PBEsol gives Sc1 Se2 Tl1 (I4/mcm) (remark: without LO-TO splitting) a maximum zone-center phonon frequency (no LO-TO splitting) of 318 cm-1.

the Bethe-Salpeter equation (on r²SCAN's bands) predicts that NH4SnF3 (Cm) has an E<sub>b</sub>^BSE (lowest singlet exciton) of 1.582 eV, an energy of the first bright exciton relative to the lowest singlet exciton of 0.000 meV, an E(first non-dark singlet) − E(S<sub>1</sub>) of 0.000 meV, a total oscillator strength density of the lowest-lying bright exciton of 3.47 per nm³, an oscillator strength of the first bright exciton along its strongest polarization direction of 10.4 per nm³ and a singlet–triplet exchange splitting of the lowest exciton of 1874.9 meV.

r²SCAN+rVV10 predicts that Rb2 Sn1 Te4 Zr1 (C2/c) has a wavenumber of the softest optical phonon of 27 cm-1 and a max. Gamma-point phonon frequency (incl. LO/TO splitting) of 204 cm-1.

PBE+D3 predicts that Hg1 Na2 O2 (I4/mmm) (remark: doubtful) has a hole effective mass m<sub>h</sub>* harmonically averaged over directions of 1.907 m0.

PET-OMAD-S (machine-learned potential) predicts that defect chalcopyrite HgAl<sub>2</sub>S<sub>4</sub> has a bulk modulus of 40 GPa.

r²SCAN gives MnAg2P2 (P-3m1) a formation enthalpy of 0.01 eV per atom.

HSE06 gives 9R-barium manganite (R-3m) a computed energy gap of 3.62 eV.

PBEsol predicts that L12 Cu<sub>3</sub>Ag has a lowest ω<sub>opt</sub>(Γ) (< 0 if imaginary) of 134.4 cm-1.

PBE predicts that Mg2 O8 Si1 Sn2 (C2/m) has a cell volume per atom of 11.8 Å³ per atom.

Experiment gives Si3N4 (phase not stated) a mean surface energy of 1.8 J/m² (clean powder). CHGNet 0.3.0+D3(BJ) (machine-learned potential) gives a beta-silicon nitride(0001) slab (5.8 Å film) a specific surface energy of 2.60 J m-2.

In experiments on LiBaF3 (Pm-3m), the band gap is 9.8 eV. HSE06 gives LiBaF3 (Pm-3m) a computed energy gap of 8.73 eV.

PBEsol on HSE06 bands + SOC predicts that B3N2P (I-4m2) has an isotropically averaged electron mobility μ<sub>e</sub> at 300 K of 492.7 cm² V⁻¹ s⁻¹, an in-plane (basal) electron mobility at 300 K of 448.8 cm² V⁻¹ s⁻¹, a μ<sub>n</sub> (∥ c, T = 300 K) of 580.4 cm² V⁻¹ s⁻¹, an orientation-averaged mobility of holes at 300 K of 116.1 cm² V⁻¹ s⁻¹ and an in-plane (ab) hole mobility at 300 K of 155.2 cm² V⁻¹ s⁻¹.

PET-MAD-S 1.6 (machine-learned potential) predicts that O6 Sr2 Ta1 Ti1 (P4/mmm) has a cell volume per atom of 12.6 Å³ per atom.

r²SCAN+U gives Na2CuFeF6 (Fm-3m) a saturation magnetic polarisation J<sub>s</sub> of 0.00 T and a ferromagnetic stabilization energy relative to the lowest competing magnetic order of -11 meV per magnetic atom.

revTPSS gives Ta2Co (I4/mcm) an electronic density of states near the Fermi level (within about 0.2 eV) of 0.818 states/eV per atom.

LDA gives zirconium triselenide (ZrSe<sub>3</sub>) (P2<sub>1</sub>/m) a computed direct gap E<sub>g</sub>,dir of 0.502 eV.

HSE06 predicts that Ag1 Au1 O2 (C2/m) has a magnetic moment of 0.00 μB per atom.

LDA predicts that ordered PbTe<sub>0.25</sub>Se<sub>0.75</sub> (Pm-3m) has a transverse acoustic velocity v<sub>T</sub> in polycrystalline form of 1.897 km/s and a Θ<sub>D</sub> (elastic) of 204.9 K.

PET-OMAD-S (machine-learned potential) predicts that MoSi2-type OsAl<sub>2</sub> has a modulus of rigidity (Hill average) of 118.8 GPa, a VRH Young's modulus of 293.8 GPa, a C<sub>11</sub> of 286.2 GPa, a C<sub>12</sub> of 147.2 GPa, a C<sub>13</sub> of 125.5 GPa and a C<sub>33</sub> of 304.7 GPa.

PET-MAD-S 1.6 (machine-learned potential) predicts that Be1 Se1 Te1 Zn1 (P3m1) (-0.75% biaxial strain in the (0001) plane) has an average κ<sub>L</sub> at 300 K of 21.19 W/(m K), a κ<sub>L</sub> perpendicular to c at 300 K of 22.94 W/(m K), a κ<sub>L</sub> along the c axis at 300 K of 17.68 W/(m K) and an average lattice thermal conductivity of the isotopically pure crystal at 300 K of 23.13 W/(m K).

LAK gives ordered Hf<sub>0.25</sub>Zr<sub>0.5</sub>Ti<sub>0.25</sub>O<sub>2</sub> (C222) (+2% biaxial strain in the (001) plane) (remark: doubtful) a hole effective mass m<sub>h</sub>* harmonically averaged over directions of 3.431 m0.

r²SCAN gives BeGeF4 (P21/m) an optical dielectric constant calculated with r2SCAN of 2.34.

As measured, KO3Cl (P21/m) has a volume of 17.05 Å³/atom (diffraction). r²SCAN predicts that KO<sub>3</sub>Cl phase II (R3m) has a cell volume per atom of 15.9 Å³ per atom.

HSE06@PBE predicts that B1 Ga1 P2 (P3m1) has a computed direct gap E<sub>g</sub>,dir of 1.758 eV.

r²SCAN+rVV10 predicts that KBaRuO4 (P4/nmm) has a density of 5.52 g/cc, a decomposition energy ΔE<sub>d</sub> (compound minus competing phases) of 10 meV atom⁻¹ and an atomization energy per atom of 4.99 eV per atom.

r²SCAN gives Sc2CdC (P63/mmc) a rigidity modulus of 40 GPa and a modulus of elasticity of 103 GPa.

r²SCAN predicts that InScN2 (P3m1) has a cell volume per atom of 15.0 Å³ per atom.

PET-MAD-S 1.6 (machine-learned potential) predicts that ordered WGe<sub>0.5</sub>Si<sub>1.5</sub> (P4mm) has a lowest ω<sub>opt</sub>(Γ) (< 0 if imaginary) of 127.0 cm-1.

r²SCAN+rVV10 predicts that Be1 Li1 Sb1 (Pnma) has a density of 4.35 g/cc, a decomposition energy ΔE<sub>d</sub> (compound minus competing phases) of 67 meV atom⁻¹ and an atomization energy per atom of 3.04 eV per atom.

PET-OMAD-S (machine-learned potential) gives Al2 Ga1 N2 P1 (P3m1) a modulus of rigidity (Hill average) of 64.60 GPa, a VRH Young's modulus of 166.5 GPa, a C<sub>11</sub> of 212.6 GPa, a C<sub>12</sub> of 89.22 GPa, a C<sub>13</sub> of 71.92 GPa and a C<sub>33</sub> of 301.9 GPa.

r²SCAN gives molybdenum diphosphide (MoP<sub>2</sub>) (Cmc2<sub>1</sub>) a formation enthalpy of -0.56 eV per atom.

r²SCAN+rVV10 gives As1 Mg3 Sb1 (R-3) a magnetic moment of 0.00 μB per atom.